First-principles data

formula & space group & case & method & result & expt. \\
\hline
InGaP$_2$ & P3m1 & - & PET-OMAD-S (machine-learned potential) & entropy at 298.15 K 121.00 J/(mol K) & - \\
CdHgS$_2$ & R3m & - & PET-OMAD-S (machine-learned potential) & lowest optical phonon at the zone centre (negative if imaginary) 29.86 cm⁻¹; mean linear thermal expansion coefficient at 300 K 4.128 10⁻⁶/K; mean Grüneisen parameter at 300 K 0.474; heat capacity at constant pressure at 300 K 93.52 J/(mol K); entropy at 298.15 K 160.28 J/(mol K) & - \\
Nd$_4$N$_3$H & Pm$\bar{3}$m & - & a learned potential, quasi-harmonic to first order, at constant pressure, on a structure that the potential relaxed and DFT didn't & heat capacity at constant pressure at 300 K by a learned potential 170.4 J/(mol K) & - \\
BaGa2Te4 & I422 & element: Ba & PBEsol, harmonic & ratio of the lowest phonon gap's upper edge to its lower (1 if there is no gap) by PBEsol 1.25; zero-point energy by PBEsol 20.1 meV per atom; vibrational entropy at 298 K by PBEsol 321.3 J/(mol K); harmonic heat capacity at 298 K by PBEsol 169.4 J/(mol K); mean frequency of Ba's vibrations by PBEsol 76 cm⁻¹ & - \\
KMgSb & P4/nmm & - & PET-OMAD-S (machine-learned potential) & mean linear thermal expansion coefficient at 300 K 26.03 10⁻⁶/K; mean Grüneisen parameter at 300 K 1.393; heat capacity at constant pressure at 300 K 74.25 J/(mol K); entropy at 298.15 K 119.49 J/(mol K) & - \\
NiCu$_2$Hg & P4/mmm & - & DFT (PBEsol) & lowest optical phonon at the zone centre (negative if imaginary) 105.7 cm⁻¹; mean linear thermal expansion coefficient at 300 K 15.32 10⁻⁶/K; mean Grüneisen parameter at 300 K 2.381; heat capacity at constant pressure at 300 K 99.48 J/(mol K); entropy at 298.15 K 147.04 J/(mol K) & - \\
VNiB$_3$ & Cmcm & element: Ni & r²SCAN, harmonic & ratio of the lowest phonon gap's upper edge to its lower (1 if there is no gap) by r2SCAN 1.28; zero-point energy by r2SCAN 89.7 meV per atom; vibrational entropy at 298 K by r2SCAN 65.0 J/(mol K); mean frequency of Ni's vibrations by r2SCAN 207 cm⁻¹; mean force constant of Ni by r2SCAN 165 N/m; root-mean-square displacement of Ni along one axis at 0 K by r2SCAN 0.0388 Å & - \\
rock-salt ZnO & Fm-3m & - & PET-OMAD-S (machine-learned potential) & mean linear thermal expansion coefficient at 300 K 18.08 10⁻⁶/K; mean Grüneisen parameter at 300 K 2.602; heat capacity at constant pressure at 300 K 45.06 J/(mol K); entropy at 298.15 K 48.34 J/(mol K) & ZnO (Fm-3m): linear thermal expansion coefficient 15.9 10⁻⁶/K (nanostructure, 298 K, X-ray powder diffraction); ZnO (P63mc): Grüneisen parameter 0.81, standard entropy 43.64 J/(mol K) (single crystal, 298.15 K, calorimetry); ZnO (zincite, P63mc): heat capacity 40.25 J/(mol K) (298 K) \\
LaMg$_4$Cu & P$\bar{6}$2m & - & PBEsol, quasi-harmonic to first order, at constant pressure, with the electrons' part, if any & heat capacity at constant pressure at 300 K by PBEsol 147.6 J/(mol K) & - \\
CdMgS$_2$ & R3m & - & PET-OMAD-S (machine-learned potential) & lowest optical phonon at the zone centre (negative if imaginary) 57.52 cm⁻¹; mean linear thermal expansion coefficient at 300 K 5.005 10⁻⁶/K; mean Grüneisen parameter at 300 K 0.547; heat capacity at constant pressure at 300 K 90.68 J/(mol K); entropy at 298.15 K 124.56 J/(mol K) & - \\
L12 AgPt$_3$ & Pm$\bar{3}$m & - & PET-OMAD-S (machine-learned potential) & lowest optical phonon at the zone centre (negative if imaginary) 122.8 cm⁻¹; mean linear thermal expansion coefficient at 300 K 9.169 10⁻⁶/K; mean Grüneisen parameter at 300 K 2.300; heat capacity at constant pressure at 300 K 98.16 J/(mol K); entropy at 298.15 K 155.20 J/(mol K) & - \\
ZrRuSb & P63mc & element: Sb & PBEsol, harmonic & ratio of the lowest phonon gap's upper edge to its lower (1 if there is no gap) by PBEsol 1; zero-point energy by PBEsol 27.7 meV per atom; vibrational entropy at 298 K by PBEsol 107.7 J/(mol K); mean frequency of Sb's vibrations by PBEsol 154 cm⁻¹; mean force constant of Sb by PBEsol 195 N/m; root-mean-square displacement of Sb along one axis at 0 K by PBEsol 0.0338 Å & - \\